Calculated properties

We ran DFT (r2SCAN) on AsSiTa (space group P4/nmm) and found that its theoretical energy gap is 0.00 eV.

When B2 RuAl (space group Pm-3m) (-1.5% biaxial strain in the (110) plane) is calculated with vdW-DF3-opt2, the theoretical energy gap is 0.00 eV. When unstrained RuAl (Pm-3m) is measured, the band gap is 0 eV (metallic, no gap).

We ran DFT (r2SCAN) on BaSi4O9 (space group C2) (on the lattice of PbSi4O9) and found that its theoretical energy gap is 5.39 eV.

We ran hybrid DFT (HSE06) on Li3Ag(NO3)4 (space group R32) and found that its theoretical energy gap is 4.10 eV.